DFT results

Calculations on Co3CuNi4 in P4/mmm with PBEsol+DMFT yield an electronic specific heat coefficient of 164.56 mJ/(mol K²). With DFT (r2SCAN), we obtain for CsAuF6 in R-3 a heat capacity Cv at 50 K of 64.0 J/(mol K), a heat capacity Cv at 100 K of 101.6 J/(mol K), a heat capacity Cv at 200 K of 144.8 J/(mol K), a heat capacity Cv at 298 K of 166.4 J/(mol K), a heat capacity Cv at 600 K of 189.6 J/(mol K) and a heat capacity Cv at 1000 K of 196.0 J/(mol K). With DFT (r2SCAN), we obtain for UAuSb2 in P4/nmm a cohesive energy of 3.99 eV/atom, a DOS at the Fermi level of 0.34 per eV per atom, a bare Sommerfeld coefficient of 3.24 mJ/(mol K²), a theoretical density of 11.39 g/cm^3 and a ΔHf (incl. SOC) of -0.474 eV/atom. Calculations on Fe2NiSe4 in C2/m (under biaxial strain of -1.5% in the (001) plane) with PBEsol+DMFT yield an electronic specific heat coefficient of 97.86 mJ/(mol K²). With DFT (r2SCAN), we obtain for AuC2STi4 in P-6m2 an energy above the convex hull of 24 meV/atom, a cohesive energy of 6.11 eV/atom, a DOS at the Fermi level of 0.59 per eV per atom, a bare Sommerfeld coefficient of 11.12 mJ/(mol K²), a theoretical density of 7.00 g/cm^3 and a ΔHf (incl. SOC) of -1.079 eV/atom. Calculations on the (0001) face of Co2Rh7 in P-31m (film thickness 12.8 Å) with PBEsol+DMFT (remark: not the ground state) yield an electronic specific heat coefficient of 84.510 mJ/(mol K²). With DFT (r2SCAN), we obtain for CaMgAuZn in F-43m an energy above the convex hull of 125 meV/atom, a cohesive energy of 2.60 eV/atom, a DOS at the Fermi level of 0.48 per eV per atom, a bare Sommerfeld coefficient of 4.56 mJ/(mol K²), a theoretical density of 6.59 g/cm^3 and a ΔHf (incl. SOC) of -0.436 eV/atom. With PBEsol+DMFT, we obtain for ordered W0.5Mo0.5Rh in I4/mmm an electronic specific heat coefficient of 2.624 mJ/(mol K²). With DFT (r2SCAN), we obtain for Au5Cu2La4 in P2/m an energy above the convex hull of 49 meV/atom, a cohesive energy of 4.39 eV/atom, a DOS at the Fermi level of 0.71 per eV per atom, a bare Sommerfeld coefficient of 18.5 mJ/(mol K²), a theoretical density of 10.39 g/cm^3 and a ΔHf (incl. SOC) of -0.708 eV/atom. With PBEsol+DMFT, we obtain for a slab model of the (100) surface of CoPt2Zr (film thickness ca. 8 Å, Miller indices {110} in the underlying tetragonal lattice, Ni substitution at the outermost Co positions) an electronic specific heat coefficient of 12.364 mJ/(mol K²). With PET-OMat, harmonic, on a structure that the potential relaxed and DFT didn't, we obtain for Au4La2O2Ti in I4/mmm an ω_upper/ω_lower of the lowest phonon gap (MLIP, 1 if none) of 1.09, a MLIP zero-point energy E_ZPE of 27.8 meV/atom and a vibrational entropy at 298 K from a machine-learning potential of 362.7 J/(mol K). With DFT (r2SCAN), we obtain for In8La3Pt3 in C2/m an energy above the convex hull of 59 meV/atom, a cohesive energy of 4.19 eV/atom, a DOS at the Fermi level of 0.40 per eV per atom, a bare Sommerfeld coefficient of 13.3 mJ/(mol K²), a theoretical density of 9.57 g/cm^3 and a ΔHf (incl. SOC) of -0.747 eV/atom. With PBEsol+DMFT, we obtain for Fe6Ge2Si in P-62m an electronic specific heat coefficient of 233.01 mJ/(mol K²). Calculations on FeIr3Nb4 in I4/mmm with PBEsol+DMFT yield an electronic specific heat coefficient of 24.064 mJ/(mol K²). With DFT (r2SCAN), we obtain for β-Sn in I41/amd a V(300 K) of 28.13 A^3/atom, a theoretical density at a temperature of 300 K of 7.01 g/cm^3, a static bulk modulus of 54 GPa, a bulk modulus B at 0 K of 53 GPa, a bulk modulus B at 300 K of 50 GPa and a Cp(300 K) of 26.0 J/(mol K). Measurements on Sn (I41/amd) find a volume of 27.05 Å³/atom (diffraction), a density of 7.31 g/cm³ (β (white), 293 K), a bulk modulus of 58.2 GPa (cast) and a heat capacity of 26.4 J/(mol K) (white tin, 298 K). With PBEsol+DMFT, we obtain for La2LiMgRu2Si4 in C222 (under biaxial strain of -1.5% in the (001) plane) an electronic specific heat coefficient of 17.93 mJ/(mol K²). Calculations on Cu3La2RuSn4 in P-4m2 with DFT (r2SCAN) yield an energy above the convex hull of 53 meV/atom, a cohesive energy of 4.33 eV/atom, a DOS at the Fermi level of 0.39 per eV per atom, a bare Sommerfeld coefficient of 9.3 mJ/(mol K²), a theoretical density of 8.00 g/cm^3 and a ΔHf (incl. SOC) of -0.443 eV/atom. With DFT (r2SCAN), we obtain for Al2Au9Ca3 in Immm an energy above the convex hull of 59 meV/atom, a cohesive energy of 3.77 eV/atom, a DOS at the Fermi level of 0.29 per eV per atom, a bare Sommerfeld coefficient of 9.4 mJ/(mol K²), a theoretical density of 11.3 g/cm^3 and a ΔHf (incl. SOC) of -0.614 eV/atom. Calculations on Mo3As2P in R32 with PET-OMAD-S (machine-learned potential) yield an average linear thermal expansion coefficient at 300 K of 7.183 ×10⁻⁶ K⁻¹, an average Grüneisen parameter at 300 K of 1.654, an isobaric heat capacity at 300 K of 135.72 J/(mol K) and a standard entropy at 298.15 K of 154.02 J/(mol K). With DFT (PBEsol), we obtain for SeTeZr in F-43m a lowest zone-centre optic mode frequency (negative when imaginary) of 57.39 cm^-1, an average linear thermal expansion coefficient at 300 K of 13.12 ×10⁻⁶ K⁻¹, an average Grüneisen parameter at 300 K of 0.946, an isobaric heat capacity at 300 K of 72.87 J/(mol K) and a standard entropy at 298.15 K of 118.95 J/(mol K). With DFT (r2SCAN), we obtain for BaGa2IrPd in P4/nmm an energy above the convex hull of 75 meV/atom, a cohesive energy of 4.41 eV/atom, a DOS at the Fermi level of 0.53 per eV per atom, a bare Sommerfeld coefficient of 6.30 mJ/(mol K²), a theoretical density of 9.28 g/cm^3 and a ΔHf (incl. SOC) of -0.606 eV/atom. Calculations on VFe2B4 in Immm with DFT (r2SCAN) yield an energy above the convex hull of 3 meV/atom, a cohesive energy of 6.02 eV/atom, a DOS at the Fermi level of 0.38 per eV per atom, a bare Sommerfeld coefficient of 6.23 mJ/(mol K²) and a theoretical density of 6.13 g/cm^3. Calculations on C6H8CoO4 in C2/c with r2SCAN+rVV10 yield a vib. entropy (50 K) of 15 J/(mol K), a vib. entropy (100 K) of 53 J/(mol K), a vib. entropy (200 K) of 131 J/(mol K), a vib. entropy (298 K) of 198 J/(mol K), a vib. entropy (600 K) of 369 J/(mol K) and a vib. entropy (1000 K) of 540 J/(mol K). Calculations on ThRuH3 in Cmcm with DFT (r2SCAN) yield an energy above the convex hull of 0.0 meV/atom, a cohesive energy of 4.38 eV/atom, a DOS at the Fermi level of 0.14 per eV per atom, a bare Sommerfeld coefficient of 1.65 mJ/(mol K²), a theoretical density of 10.03 g/cm^3 and a ΔHf (incl. SOC) of -0.534 eV/atom. With DFT (r2SCAN), we obtain for ScPd9Ag2 in P4/mmm an energy above the convex hull of 21 meV/atom, a cohesive energy of 4.20 eV/atom, a DOS at the Fermi level of 0.85 per eV per atom, a bare Sommerfeld coefficient of 24.1 mJ/(mol K²) and a theoretical density of 10.86 g/cm^3. Calculations on LaHfNbN3 in P21/m with DFT (r2SCAN) yield an energy above the convex hull of 31 meV/atom, a cohesive energy of 6.79 eV/atom, a DOS at the Fermi level of 0.31 per eV per atom, a bare Sommerfeld coefficient of 4.44 mJ/(mol K²), a theoretical density of 9.44 g/cm^3 and a ΔHf (incl. SOC) of -1.604 eV/atom. With DFT (r2SCAN), we obtain for Ag2F8PbSr in Pmmm an energy above the convex hull of 65 meV/atom, a cohesive energy of 3.76 eV/atom, a DOS at the Fermi level of 0.12 per eV per atom, a bare Sommerfeld coefficient of 3.4 mJ/(mol K²), a theoretical density of 6.16 g/cm^3 and a ΔHf (incl. SOC) of -2.289 eV/atom. With DFT (PBEsol), we obtain for AlGaS3 in Cc an ε∞ (isotropic average) of 5.656, an average linear thermal expansion coefficient at 300 K of 9.080 ×10⁻⁶ K⁻¹, an average Grüneisen parameter at 300 K of 0.530, an isobaric heat capacity at 300 K of 108.65 J/(mol K), a standard entropy at 298.15 K of 132.75 J/(mol K) and an isotropically averaged refractive index n(λ → ∞) of 2.378. With DFT (r2SCAN), we obtain for AlGeNi in P4/nmm an energy above the convex hull of 113 meV/atom, a cohesive energy of 4.38 eV/atom, a DOS at the Fermi level of 0.33 per eV per atom, a bare Sommerfeld coefficient of 2.31 mJ/(mol K²) and a theoretical density of 6.14 g/cm^3. With PBEsol+DMFT, we obtain for the (11-20) face of GaNiTa in P-6m2 (film thickness 4.1 Å) an electronic specific heat coefficient of 5.241 mJ/(mol K²). Calculations on CsS3V in P-1 with PBEsol+DMFT yield an electronic specific heat coefficient of 21.085 mJ/(mol K²). Calculations on ordered W0.5Mo0.5Se1.5S0.5 in P3m1 with r2SCAN+rVV10 yield a heat capacity Cv at 50 K of 13.5 J/(mol K), a heat capacity Cv at 100 K of 36.6 J/(mol K), a heat capacity Cv at 200 K of 60.0 J/(mol K), a heat capacity Cv at 298 K of 67.2 J/(mol K), a heat capacity Cv at 600 K of 72.9 J/(mol K) and a heat capacity Cv at 1000 K of 74.1 J/(mol K).